Mg4GeSnO8 (P3m1) / PBE / computed band gap 2.56 eV
YbCuAs (P63/mmc) / r2SCAN / magnetic moment 0.00 μB/atom
orthorhombic rubidium silver sulfide (RbAgS) (Cmcm) / HSE06 / computed band gap 2.96 eV
wurtzite boron phosphide / HSE06@PBE / computed smallest direct gap 3.597 eV [measured: BP (F-43m): smallest direct gap 4.25 eV (film, photo- and electroreflectance)]
orthorhombic thallium mercury gallium selenide (TlHg2GaSe4) (I222) / r2SCAN / density 6.99 g/cm³ / energy above competing phases 14 meV/atom / cohesive energy 2.46 eV/atom
0.12% Zr-doped Cu with 130 nm grains and Σ5(310) GBs / PBE activation and segregation energies in a Korhonen-type stress, solute and void model / log10 of the lifetime in hours 6.39
KMo2Cl3F4 (C2) / r2SCAN / largest atomic moment 1.25 μB / magnetisation 0.00 T / lead of parallel spins over the best other order -156.6 meV per magnetic atom
tetragonal magnesium cobalt germanide (Mg5Co2Ge) (I4/mcm) / a learned potential, which relaxed it where DFT didn't / volume, as a learned potential alone relaxes it 18.02 Å³ per atom / formation energy, as a learned potential alone relaxes it 0.017 eV per atom / energy above rivals, as a learned potential alone relaxes it 145 meV per atom
Ba2NiCl6 (Fm-3m) / PBE / volume 25.2 Å³/atom
Li11BiO7 (C2/c) / r2SCAN, averaged at 300 K / mean hole mass 6.01 mₑ
orthorhombic potassium yttrium cadmium oxide (KYCdO3) (Cmcm) / r2SCAN+rVV10 / density 4.37 g/cm³ / cohesive energy 4.80 eV/atom
orthorhombic magnesium selenate (Cmmm) / HSE06 / computed band gap 1.84 eV
rhombohedral ZrOI2 (R3m) / r2SCAN+rVV10 / barrier to sliding 0.99 meV/Å² / barrier to sliding, at the harder gap if there are two 0.99 meV/Å²
trigonal lutetium oxysulfide (P-3m1) / r2SCAN / density 8.95 g/cm³ / energy above competing phases -96 meV/atom / cohesive energy 6.92 eV/atom [measured: density 8.9 g/cm³]
LiCuSn (F-43m) / r2SCAN / density 5.71 g/cm³ / cohesive energy 3.04 eV/atom / states at Fermi level 0.403 per eV per atom
orthorhombic lead fluoroberyllate (Pnma) / r2SCAN / electronic permittivity 2.73 / lowest optical vibration at Γ -50 cm⁻¹ / highest vibration at Γ, with the longitudinal shift 931 cm⁻¹
Y2PdCd (Fm-3m), wavelength: 633, thickness: 10 / PBEsol, from the optical spectrum / plasma energy of the free electrons 4.45 eV
trigonal scandium silver selenide (ScAgSe2) (P-3m1), +1.5% (0001) biaxial strain / PET-OMAD-S (machine-learned potential) / volume 21.1 Å³/atom
AuGa2 (Fm-3m), at 2.5 GPa / WC / lowest optical phonon at the zone centre (negative if imaginary) 154.5 cm⁻¹
monoclinic Al2Si2O7 (C2/m) / r2SCAN / density 3.43 g/cm³ / energy above competing phases 80 meV/atom / cohesive energy 6.39 eV/atom [measured: Al2Si2O7 (metakaolinite): density 2.6 g/cm³ (298 K)]
rhombohedral LiFeC2O6 (R-3) / r2SCAN / volume 9.2 Å³/atom
LiFe5O8 (R3m), pH: 7 / a Pourbaix diagram (r2SCAN+U, with tabulated energies of ions and oxides) / driving force to decompose in water at pH 7 and 1.23 V 0.07 eV per atom / share of its atoms other than O and H that dissolve or leave as gas at pH 7 and 1.23 V 17 % / volume of the solids with oxygen that it turns into at pH 7 and 1.23 V, over its own 0.9
KMo3Te9 (Cm) / r2SCAN+rVV10 / volume 30.4 Å³/atom
rhombohedral Mg2P2Se6 (R-3) / HSE06 / computed band gap 3.01 eV
hexagonal KRh6Sn4 intermetallic (P-6m2) / r2SCAN / density 9.23 g/cm³ / cohesive energy 4.56 eV/atom / states at Fermi level 0.51 per eV per atom
AlB2N2P (I-4m2), +2.4% biaxial strain in the (001) plane / PBEsol / strain normal to the (001) plane -1.673 %
TaSiC2 (R-3m) / PBEsol / lowest optical phonon at the zone centre (negative if imaginary) 160.1 cm⁻¹ / resistivity from phonons at 300 K (in the basal plane) 18.23 μΩ cm / resistivity from phonons at 300 K (along c) 14.32 μΩ cm / electron-phonon coupling constant λ 0.507 / electrons' mean free path at 300 K 6.988 nm
trigonal lithium thallium vanadium chloride (LiTl2VCl6) (P-3m1) / r2SCAN+U+rVV10 / largest atomic moment 1.73 μB / magnetisation 0.00 T / lead of parallel spins over the best other order -2 meV per magnetic atom
Mg3MnO4 (Pmn21) / r2SCAN+rVV10 / volume 12.1 Å³/atom
trigonal strontium titanium hydride (Sr2TiH6) (P-3m1) / PBE / largest atomic moment 0.92 μB / magnetisation 0.00 T / size of the spin polarisation at Fermi level 0.0 % / lead of parallel spins over the best other order -11 meV per magnetic atom
KCu3S2 (P-3m1) / HSE06 / computed least direct gap 2.63 eV [measured: KCu3S2 (C2/m): band gap 1.46 eV (powder, UV-vis absorption)]
LuScP2O8 (I-4m2) / PBEsol / static dielectric constant 10.8